Calculated properties

Ga5La3SrZn in Amm2
functional: r²SCAN
cell volume per atom: 26.2 Å^3/atom

K2NaP3Zn3 in P-6m2
functional: r²SCAN
cell volume per atom: 23.0 Å^3/atom

rocksalt CaO in Fm-3m
functional: PBE+D3(BJ)
cell volume per atom: 13.7 Å^3/atom
observed: volume 13.97 Å³/atom (293 K, diffraction)

face-centered cubic Pt, at 6 GPa
functional: r²SCAN
cell volume per atom: 15.0 Å^3/atom
observed: Pt (Fm-3m) at ambient pressure: volume 15.08 Å³/atom (diffraction)

BrF3GeRb in P1
functional: r²SCAN
cell volume per atom: 21.3 Å^3/atom

BiPoTh in P4/nmm
functional: r2SCAN+rVV10
cell volume per atom: 32.5 Å^3/atom

GdLiO2 in Cmc2_1
functional: r²SCAN
cell volume per atom: 11.3 Å^3/atom

NTaV in P3m1
functional: GGA-PBEsol
cell volume per atom: 11.8 Å^3/atom